DFT results

compound  space group  theory  result  experiment
cubic SBr$_4$  P$\bar{4}$3m, cubic  r2SCAN+D4  calculated direct gap E$_g$^dir 2.18 eV  -
rhombohedral Mg$_4$As$_2$Te  R$\bar{3}$m, rhombohedral  HSE06 hybrid DFT  calculated direct gap E$_g$^dir 2.09 eV  -
monoclinic ordered SnBr$_{1.75}$Cl$_{0.25}$  Pm, monoclinic  HSE06 hybrid DFT  calculated direct gap E$_g$^dir 3.52 eV  -
rhombohedral Sb$_2$PoTe$_2$  R$\bar{3}$m, rhombohedral  HSE06 hybrid DFT  calculated direct gap E$_g$^dir 0.13 eV  -
orthorhombic K$_2$RuNbO$_6$  Imma, orthorhombic  DFT (PBEsol)  calculated direct gap E$_g$^dir 0.50 eV  -
rhombohedral ordered Ba$_{0.5}$Ca$_{0.5}$CO$_3$  R$\bar{3}$c, rhombohedral  PBE0  calculated direct gap E$_g$^dir 7.43 eV; crystal density 3.44 g/cm3  Ba0.5Ca0.5CO3 (barytocalcite, P21/m): density = 3.66 g/cm³ (measured specific gravity, natural mineral)
monoclinic ScTaO$_3$F$_2$  C2/c, monoclinic  HSE06 hybrid DFT  calculated direct gap E$_g$^dir 4.41 eV; calculated band gap including spin-orbit coupling 4.40 eV  -
rhombohedral Mn$_2$CrHf$_2$N$_5$  R3m, rhombohedral  HSE06+D3  calculated direct gap E$_g$^dir 2.35 eV; crystal density 8.58 g/cm3  -
tetragonal Ca$_2$CoH$_5$  I4mm, tetragonal  HSE06 hybrid DFT  calculated direct gap E$_g$^dir 1.47 eV  -
γ-Si$_3$N$_4$  -  HSE06 hybrid DFT  calculated direct gap E$_g$^dir 4.82 eV; crystal density 4.06 g/cm3; ΔE vs. competing phases 138 meV atom⁻¹  band gap = 5.05 eV, density = 4.03 g/cm³ (γ, spinel)
Cs$_2$AgSbCl$_6$ double perovskite  -  HSE06 hybrid DFT  calculated direct gap E$_g$^dir 3.26 eV  -
orthorhombic GaRhI$_6$  F222, orthorhombic  HSE06 hybrid DFT  calculated direct gap E$_g$^dir 1.91 eV  -
rhombohedral Ca$_2$Zn$_2$HfN$_4$  R$\bar{3}$m, rhombohedral  HSE06 hybrid DFT  calculated direct gap E$_g$^dir 2.48 eV  -
trigonal Ba$_3$HgCd$_5$P$_6$  P31m, trigonal  r2SCAN+rVV10  calculated direct gap E$_g$^dir 0.83 eV  -
TlBa2NbO6  Fm-3m  r2SCAN meta-GGA  calculated direct gap E$_g$^dir 2.93 eV  -
monoclinic InTeCl  Pm, monoclinic  HSE06 hybrid DFT  calculated direct gap E$_g$^dir 2.38 eV  -
monoclinic Gd$_2$MgSiO$_6$  P2$_1$/c, monoclinic  DFT (PBE)  calculated direct gap E$_g$^dir 3.29 eV  -
zircon-type NbBO$_4$  -  HSE06 hybrid DFT  calculated direct gap E$_g$^dir 4.30 eV  -
rhombohedral KFeF$_3$  R$\bar{3}$m, rhombohedral  r2SCAN meta-GGA  calculated direct gap E$_g$^dir 1.14 eV  -
LiAgIn2Te4  I-42m  HSE06 hybrid DFT  calculated direct gap E$_g$^dir 1.22 eV  -
tetragonal RbTaF$_6$  P4$_2$/mcm, tetragonal  r2SCAN meta-GGA  calculated direct gap E$_g$^dir 7.16 eV  -
tetragonal perovskite KMnF$_3$  I4/mcm, tetragonal  HSE06 hybrid DFT  calculated direct gap E$_g$^dir 5.31 eV  -
trigonal Li$_2$AgLuCl$_6$  P312, trigonal  r2SCAN meta-GGA  calculated direct gap E$_g$^dir 4.52 eV  -
monoclinic TaOI$_2$  C2/m, monoclinic  DFT (PBE)  calculated direct gap E$_g$^dir 0.95 eV  -
monoclinic RbSH  P2$_1$/m, monoclinic  r2SCAN meta-GGA  calculated direct gap E$_g$^dir 3.67 eV  -
rhombohedral LuBiO$_3$  R$\bar{3}$, rhombohedral  HSE06 hybrid DFT  calculated direct gap E$_g$^dir 4.24 eV  -
ordered ThI₀.₅Cl₃.₅  C2  HSE06 hybrid DFT  calculated direct gap E$_g$^dir 4.13 eV  -
triclinic Rb$_2$AgAsS$_4$  P$\bar{1}$, triclinic  HSE06 hybrid DFT  calculated direct gap E$_g$^dir 2.72 eV  -
trigonal NaCrTe$_2$  P$\bar{3}$m1, trigonal  DFT (PBE)  calculated direct gap E$_g$^dir 0.77 eV  -
monoclinic Be$_3$HCl$_5$  Cc, monoclinic  HSE06 hybrid DFT  calculated direct gap E$_g$^dir 7.67 eV  -
monoclinic NaGe$_2$Cl$_5$  C2, monoclinic  HSE06 hybrid DFT  calculated direct gap E$_g$^dir 4.67 eV  -
otavite (CdCO$_3$)  -  r2SCAN meta-GGA  calculated direct gap E$_g$^dir 4.40 eV  -